First-principles data

formula, space group, functional, average volume per atom [A^3/atom], lab value
R8 Ge, R-3, r2SCAN, 21, "Ge (Fd-3m): volume 22.63 Å³/atom (298 K, diffraction)"
monoclinic Pb3I2O6Cl4, C2/c, r2SCAN, 20, -